Computed values

Task: estimate the r²SCAN result for YPtGa2 (space group Cmcm) (no spin).
Answer: mean atomic volume 18.3 Å3/atom

Q: What does GGA-PBEsol give for WNbC (space group R3m)?
A: The formation enthalpy is -0.26 eV atom⁻¹.

Task: estimate the GGA-PBEsol result for Mg2ZnP2 (space group I4/mmm).
Answer: formation enthalpy -0.32 eV atom⁻¹

Q: What does r²SCAN give for Rb3MoN3 (space group Cmcm)?
A: The crystallographic density Dx is 3.93 g/cc and the E_coh is 3.55 eV atom⁻¹.

Task: estimate the HSE result for Rb2SrGeO4 (space group P21/m).
Answer: calculated energy gap 4.80 eV

Task: estimate the GGA-PBEsol result for NaInPb6 (space group P-6m2).
Answer: ω_log 5.4 meV, London penetration depth λL in the clean limit 54 nm, ξ0 (clean limit) 127 nm, Fermi-surface variation of the superconducting energy gap Δ 28 % and λ⟨ω²⟩ 42 meV²

Q: What does HSE06, changed by as much as spin-orbit coupling changes PBE's give for KZnSb (space group P-6m2) (gap: HSE06, wavelength: 589, thickness: 500)?
A: The calculated band gap including spin-orbit coupling is 1.05 eV.

Q: What does HSE06@PBE give for zinc-blende GaAs (space group F-43m) (at 1 GPa)?
A: The calculated lowest direct bandgap is 1.384 eV.
When GaAs (F-43m) at ambient pressure is measured, the band gap is 1.4 eV (300 K).

Q: What does GGA-PBEsol give for NiAs-type PtBi?
A: The ω_log is 7.9 meV, the London penetration depth λL in the clean limit is 34 nm, the ξ0 (clean limit) is 1720 nm and the λ⟨ω²⟩ is 42 meV².

Q: What does PBE+U give for NiFeO(AsO4) (space group C2/c)?
A: The mean atomic volume is 12.2 Å3/atom.

Q: What does r2SCAN+U give for K3NiF6 (space group P21/c) (remark: the magnetic order is undecided)?
A: The highest magnetic moment on any atom is 0.90 μB, the Js is 0.07 T and the min(E_non-FM) − EFM is 0.0 meV per magnetic atom.

Q: What does PET-OMat-S (machine-learned potential) give for face-centered cubic Pd (+2.25% biaxial strain in the (001) plane)?
A: The mean atomic volume is 15.4 Å3/atom.
In experiments on unstrained Pd (Fm-3m), the volume is 14.75 Å³/atom (diffraction).

Task: estimate the r²SCAN result for LiZr3C2O2 (space group R-3m).
Answer: mean atomic volume 12.0 Å3/atom

Q: What does r²SCAN give for Cs2LiInF6 (space group Fm-3m)?
A: The mean atomic volume is 16.4 Å3/atom.

Q: What does r2SCAN+rVV10 give for LiSrBi2Br (space group Pmmn)?
A: The solar absorptance αs (flat surface) is 34 %, the plasmonic FOM (−Re ε/Im ε) at 633 nm is 5.88, the spectral reflectance at 633 nm is 70 %, the visible light transmittance of a film 10 nm thick is 82 % and the polarization contrast in reflectance at 633 nm is 75 points.

Task: estimate the r²SCAN result for ZrRu2Be (space group Fm-3m).
Answer: crystallographic density Dx 8.84 g/cc, E_coh 5.79 eV atom⁻¹ and density of states at the Fermi level 0.99 per eV per atom

Task: estimate the r²SCAN result for Tm2Zn17 (space group R-3m).
Answer: elastic shear modulus 62 GPa and modulus of elasticity in tension 153 GPa

Task: estimate the B3LYP result for CsTlO2 (space group R-3m).
Answer: calculated energy gap 2.27 eV

Q: What does HSE give for CaCuSb (space group P63/mmc)?
A: The calculated energy gap is 0.29 eV.

Q: What does HSEsol give for BaSrO2 (space group P63/mmc)?
A: The calculated min. direct gap is 4.28 eV, the crystallographic density Dx is 5.89 g/cc and the decomposition energy (negative if stable) is 12 meV atom⁻¹.

Q: What does r²SCAN give for Ce2AuN2Br (space group P4/nmm)?
A: The mean atomic volume is 20.4 Å3/atom.

Task: estimate the r2SCAN+U+rVV10 result for CoI2 (space group Pna21).
Answer: total magnetic moment per atom 0.00 Bohr magnetons per atom

Task: estimate the GGA-PBE result for CrCoB (space group Fmmm).
Answer: crystallographic density Dx 7.48 g/cc, decomposition energy (negative if stable) 80 meV atom⁻¹, E_coh 5.41 eV atom⁻¹ and density of states at the Fermi level 0.75 per eV per atom

Q: What does GGA-PBEsol give for BaPdH3 (space group Pm-3m)?
A: The crystallographic density Dx is 6.77 g/cc and the density of states at the Fermi level is 0.15 per eV per atom.

Q: What does GGA-PBE give for Cd4SeS3 (space group P-43m)?
A: The formation enthalpy is -0.63 eV atom⁻¹.

Q: What does GGA-PBE give for ScAlN2 (space group P-4m2) (-1% biaxial strain in the (001) plane)?
A: The E_strained − E_unstrained is 1.528 meV atom⁻¹ and the half-trace of the in-plane stress tensor (compression negative) is -1.912 GPa.

Task: estimate the HSE result for Ca2GeAsCl5 (space group P3m1).
Answer: calculated min. direct gap 1.98 eV

Task: estimate the r2SCAN+D3(BJ) result for Mo4S5Se3 (space group P3m1).
Answer: unit-cell edge length a 3.216 Å and length of lattice vector c 25.20 Å

Q: What does r²SCAN give for Sc2Ni3Si (space group P63/mmc)?
A: The total magnetic moment per atom is 0.00 Bohr magnetons per atom.

Task: estimate the GGA-PBE result for Li (space group Im-3m) (started as I-43d).
Answer: mean atomic volume 20.4 Å3/atom
Experiment gives it a volume of 21.05 Å³/atom (20 K, diffraction).

Q: What does r2SCAN+rVV10 give for GdTh2OsSb2 (space group P63/mmc)?
A: The formation enthalpy is -0.72 eV atom⁻¹.

Q: What does r2SCAN+U give for Sr3MnAsF5 (space group P4/nmm)?
A: The highest magnetic moment on any atom is 4.21 μB, the Js is 0.00 T and the min(E_non-FM) − EFM is -350.2 meV per magnetic atom.